Calculated properties

Compound  Space group  Case  Functional  Remark  Result  experimental value
Rb₅OBrCl₂  Immm, orthorhombic  -  r²SCAN+rVV10 shifted to the HSE06 gap  -  refractive index at 589 nm (along a) 1.60; refractive index at 589 nm (along b) 1.63; refractive index at 589 nm (along c) 1.62  -
SrSnO₃ (strontium stannate)  Imma, orthorhombic  (101) slab, terminated by Sr₂O₂ over O, from the bulk band edges  r2SCAN  -  surface ionization energy 4.44 eV  SrSnO3 (Pnma): surface ionisation energy = 7.923 eV (film, 11 nm, in situ UPS)
NiV₂O₄(SeO₃)₂  P1̄, triclinic  -  r²SCAN+U  -  energy above hull 0.0 meV/atom; density 4.43 g/cm³  -
HfSeS₂  P2₁/m, monoclinic  -  HSE06+D3  -  volume 20.8 Å³/atom  -
BiCdS₂Br  C2/m, monoclinic  V_Bi center  r²SCAN with HSE06 band edges  -  emission width at 300 K (electron capture at charge -2) 0.52 eV  -
Fe4N  Cmce  -  r2SCAN  -  net magnetic moment 2.18 μB/atom  Fe4N (Pm-3m): saturation moment per atom = 1.8 μB (approximate, magnetometer)
HoYSe2Br2  Pmm2  -  r²SCAN+rVV10  -  electron mass (along a) 0.76 m_e; electron mass (along c) 1.1 m_e; electron mass (along b) 1.4 m_e  -
SrCaSn (210) surface  Pnma, orthorhombic  -  r2SCAN  -  surface energy 0.72 J/m2  -
GaS₂  P1̄, triclinic  -  r²SCAN+rVV10  -  elastic constant (C11) 93.0 GPa; elastic constant (C12) 13.8 GPa; elastic constant (C13) 6.6 GPa; elastic constant (C22) 20.6 GPa; elastic constant (C23) 16.3 GPa; elastic constant (C33) 103 GPa  -
HgBeS₂  I4̄2d, tetragonal  Al_Be center, at the allowed chemical potentials that minimize its formation energy  r²SCAN with HSE06 band edges  -  formation energy with Fermi level in mid gap -0.16 eV  -
cubic mercury telluride  F4̄3m, cubic  -  LAK  -  volume 37.9 Å³/atom  volume = 33.50 Å³/atom (diffraction)
ScPtCu4  F-43m  -  r2SCAN  -  colour CIELAB (L*) 76; colour CIELAB (a*) 0.00; colour CIELAB (b*) -7; colour CIELAB (C*) 7  -
Hf₂CuGe  P2₁/m, monoclinic  -  r2SCAN  -  plasma frequency 3.79 eV; rms Fermi velocity 3.67 ×10⁵ m/s; resistivity times mean free path 13.1 ×10⁻¹⁶ Ω m²; lowest plasma frequency 2.93 eV; highest plasma frequency 4.69 eV; resistivity times mean free path along best axis 8.69 ×10⁻¹⁶ Ω m²  -
MgAl₂SnO₆  P3̄m1, trigonal  under 1.5 GPa pressure  PBEsol+D3  -  volume 10.8 Å³/atom  -
La₄Sc  R3̄m, rhombohedral  -  r2SCAN  -  net magnetic moment 0.00 μB/atom  -
α-thorium  -  -  r2SCAN  -  interband ε2 (3 eV) 11; interband ε2 (5 eV) 5.2  -
BaAl₄O₇  Pnma, orthorhombic  -  r2SCAN  -  energy above hull 40 meV/atom; cohesive energy 6.31 eV/atom; density 3.66 g/cm³  -
Li₂AlGaSe₂Te₂  P1, triclinic  -  PET-OMAD-S (machine-learned potential)  -  shear modulus (Hill average) 12.49 GPa; Young's modulus (Hill average) 33.05 GPa; Poisson's ratio (Hill average) 0.323; longitudinal speed of sound in a polycrystal 3.373 km/s; transverse speed of sound in a polycrystal 1.726 km/s; elastic Debye temperature 194.5 K  -
Rb₆Cl₅  C2/m, monoclinic  V_Cl migration, ion charge: -1, path: the easiest that leads in all three directions  r²SCAN+rVV10 on a learned potential's paths  -  migration barrier in all three directions 1.07 eV  -
NaP (sodium monophosphide)  P2₁2₁2₁, orthorhombic  Se_P center, site 4a: 0.15 0.18 0.12  r²SCAN with HSE06 band edges  -  unpaired electrons (charge +1) 0.00; unpaired electrons (charge 0) 1; unpaired electrons (charge -1) 0.00; unpaired electrons (charge -2) 1; unpaired electrons (charge -3) 0.00  -
DyRe₂  P6₃/mmc, hexagonal  -  r2SCAN  -  plasma frequency 4.00 eV; rms Fermi velocity 4.00 ×10⁵ m/s; resistivity times mean free path 13.5 ×10⁻¹⁶ Ω m²; lowest plasma frequency 3.85 eV; highest plasma frequency 4.29 eV; resistivity times mean free path along best axis 11.3 ×10⁻¹⁶ Ω m²  -
Cs₅AuBi₂ (0001) surface  R3̄m, rhombohedral  -  r2SCAN  -  adsorption energy of whole CH4 in r2SCAN -0.10 eV  -
pseudocubic Si₃P₄  P4̄3m, cubic  n-type conduction  HSE06 with spin–orbit coupling  -  highest power factor over relaxation time (with a coefficient of at least 100 microvolt per K, 600 K) 26 ×10¹⁰ W/(m K² s)  -
KCoP₃O₉  P6̄c2, hexagonal  -  r²SCAN+U  -  quadrupole coupling size (Co) 94.0 MHz; highest NQR line (Co) 20.1 MHz; field gradient Vzz (P) -7.57 ×10²¹ V/m²; field gradient's asymmetry (P) 0.90  -
Hf₂Zr₄C₃S₃  C2/c, monoclinic  -  r2SCAN  -  states at Fermi level with spin-orbit coupling 0.16 per eV per atom; cohesive energy with spin-orbit coupling 7.03 eV/atom  -
Mg₃Rh₄In  R3̄m, rhombohedral  -  r2SCAN  -  elastic constant (C11) 242 GPa; elastic constant (C12) 94.6 GPa; elastic constant (C13) 82.6 GPa; elastic constant (C33) 254 GPa; elastic constant (C44) 63.3 GPa; elastic constant (C14) -13.8 GPa  -
La₃NbO₇  Pnma, orthorhombic  -  r2SCAN  -  electron Frohlich coupling 4.49; electron polaron binding 321 meV; hole Frohlich coupling 4.71; hole polaron binding 344 meV; mean longitudinal polar phonon 68 meV  -
Ag₂GaAlSe₄  I4̄2m, tetragonal  -  r2SCAN  without LO-TO splitting  highest zone-center phonon frequency 364 cm-1  -
Ca₂SnO₂S₂  C2/m, monoclinic  T/K = 600  r2SCAN  -  lattice thermal conductivity within one 100 nm grain (a) 1.6 W/(m K); lattice thermal conductivity within one 100 nm grain (b) 2.2 W/(m K); lattice thermal conductivity within one 100 nm grain (c) 1.4 W/(m K)  -
CrTeI  Pmmn  -  r²SCAN+rVV10  -  nearest neighbours (Cr–Te) 2.72 Å; nearest neighbours (Cr–I) 2.73 Å  -
Na2PrErSe4  P2/m  -  r²SCAN+rVV10  -  formation energy -1.96 eV/atom  -
K4BaH6  Cmcm  -  r2SCAN  -  electrons per atom (filled shells, K 3p) 6.0; band centre from the valence band top (filled shells, K 3p) -12.84 eV; electrons per atom (filled shells, Ba 5p) 6.0; band centre from the valence band top (filled shells, Ba 5p) -11.67 eV; electrons per atom (filled shells, H 1s) 1.6; band centre from the valence band top (filled shells, H 1s) -0.42 eV  -